First-principles data

tetragonal silver gallium telluride (space group I4̄2d), gap: HSE06, wavelength: 589, thickness: 500 | r2SCAN+rVV10 with independent particles and HSE06's gap, at long wavelengths | zero-frequency IPA refractive index n(0): 3.04 | static birefringence Δn (IPA): 0.004 [experimental value: refractive index 3 (infrared refractive index), size of the birefringence 0.038 (at 1300 nm)]